Calculations on p-type carriers in monoclinic Ba₂MgSi₂O₇ with HSE06 + spin-orbit coupling yield a thermoelectric power at 600 K and a carrier density of 1e+18 cm⁻³ of 779 μV/K, a thermoelectric power at 600 K and a carrier density of 1e+19 cm⁻³ of 580 μV/K, a thermoelectric power at 600 K and a carrier density of 1e+20 cm⁻³ of 382 μV/K and a thermoelectric power at 600 K and a carrier density of 1e+21 cm⁻³ of 190 μV/K. With r²SCAN+rVV10 with HSE06 band edges, we obtain for Li_Mg in MgZnSe₂ (Pmn2₁) (remark: further charges may be stable) a FWHM at 300 K of the luminescence from electron capture by a centre of charge 0 of 0.40 eV. With r²SCAN+rVV10, we obtain for NiCoTe₂ (Ibam) an elastic modulus c44 of 19.9 GPa, an elastic modulus c55 of 34.2 GPa and an elastic modulus c66 of 16.6 GPa. Calculations on Nb₂VB₆ (P6/mmm) with r²SCAN yield a mean atomic volume of 8.7 Å3/atom. Calculations on recoil-free γ-ray resonance absorption by tin-119 in La₃IrSn₂ (Pnma) with r²SCAN yield a site-averaged isomer shift δIS (CaSnO₃ or SnO₂ reference) of 1.86 mm/s. With r²SCAN with HSE06 band edges, we obtain for Sr_Zn in SrZnPF (P4/nmm) (growth conditions most conducive to defect formation) a formation energy at the VBM for charge state 0 of 2.46 eV. Calculations on electrons in MoN2 (P-6m2) with r²SCAN + spin-orbit coupling (remark: The undoped crystal's own electrons and holes change the coefficient by 10 μV/K or more up to 10¹⁸ per cm³ at 900 K, and the second set's often at heavier doping and lower temperature too. Those values hang on the gap, and on giving electrons and holes the same relaxation time. r2SCAN usually makes a gap too narrow. HSE06 gives these bands a gap of 1.17 eV) yield a thermoelectric power at 300 K and a carrier density of 1e+18 cm⁻³ of -524 μV/K, a thermoelectric power at 300 K and a carrier density of 1e+19 cm⁻³ of -329 μV/K, a thermoelectric power at 300 K and a carrier density of 1e+20 cm⁻³ of -162 μV/K and a thermoelectric power at 300 K and a carrier density of 1e+21 cm⁻³ of -86 μV/K. Calculations on Ti4WCu3 (P4/mmm) (on the lattice of Ti4WZn3) with HSE yield a density of states N(E) averaged over approximately EF ± 0.2 eV of 0.589 states/eV per atom, a spin polarization near EF of 3.81 % and a max. atomic spin moment ms of 1.058 Bohr magnetons. Calculations on C28H24N2O4S2 (P-1) with r²SCAN+rVV10 yield a ΔE(VB1–VB2) of 0.50 eV. Calculations on BaNiPdGa (R3m) with r²SCAN yield a formation energy per atom of -0.49 eV atom⁻¹. With HSE06+D3, we obtain for SbN₉ (R3̄) (pressurized to 1 GPa) (remark: doubtful: two programs disagree under rev-vdW-DF2) a ΔV/V of -6.338 %. Calculations on NbPt2 (Fd-3m) (on the lattice of NbCo2) with GGA-PBEsol yield a wavenumber of the lowest-lying optical phonon at the Brillouin zone centre (negative if imaginary) of -98.22 cm⁻¹. Calculations on F_O in Zn₂Ti₃O₈ (P4₃32) (24e site (0.11, 0.14, 0.39)) with r²SCAN with HSE06 band edges (remark: further charges may be stable) yield a (0/+) defect level above the top of the valence band of 3.87 eV and a (0/+) defect level below the bottom of the conduction band of 0.55 eV. With r²SCAN, we obtain for Na₃AuGe₄ (Pmmn) a formation energy per atom of -0.21 eV atom⁻¹. Calculations on BiTiSbO₆ (P3̄1c) with r²SCAN (remark: without LO-TO splitting) yield a maximum zone-center phonon frequency (no LO-TO splitting) of 692 cm⁻¹. Calculations on the cubic rubidium fluoride (100)/orthorhombic RbO(001) heterojunction with r²SCAN+rVV10 with HSE06 band edges yield a valence band offset ΔEv (positive if lower in RbO) of -5.84 eV and a conduction band offset ΔEc (positive if lower in RbO) of -1.60 eV. With r²SCAN, we obtain for Sr₂CaAu (Cmcm) a Ca quadrupolar coupling constant CQ (absolute value) of 1.94 MHz and a highest nuclear quadrupole resonance frequency of calcium of 0.408 MHz. Calculations on GaO (Imm2) (at 600 kelvin) with r²SCAN yield a cubic force at classical thermal amplitudes (% of harmonic) of 24, a four-phonon share of heat-carrying phonon scattering in per cent of 17 and a coherence contribution to lattice thermal conductivity in percent of 1. Calculations on C₆H₁₄CuN₂O₅ (C2/c) with r²SCAN+rVV10 shifted to the HSE06 gap yield a refractive index extrapolated to infinite wavelength of 1.58, an ε∞ of 2.50, a n at 589 nm of 1.60, an optical birefringence (λ → ∞) of 0.130, an optical birefringence at 589 nm of 0.140 and a constringence of 60. Measurements on NbB (Cmcm) find a Debye temperature of 566 K (calorimetric, traces of Nb3B2, low-temperature specific heat). Calculations on CrB-type NbB with B3LYP yield a Debye temperature of 745 K. In experiments on unstrained V3Ga (Pm-3n), the band gap is 0 eV (a metal, no gap). With r²SCAN, we obtain for A15 V3Ga (Pm-3n) (+5.4% shear strain between [110] and [001]) a calculated E_gap of 0.00 eV. Calculations on Mo₇Cu (P4/mmm) with HSE (remark: doubtful: it includes the strain energy of another functional's geometry) yield a formation energy per atom of 0.22 eV atom⁻¹. Calculations on Ta₆Nb₆PdPt₃ (R3) with r²SCAN yield a formation energy per atom of -0.39 eV atom⁻¹. Calculations on Li₂CaIrCl₈ (P1̄) with r²SCAN+rVV10 yield a conduction-band effective mass of 21.00 m_0.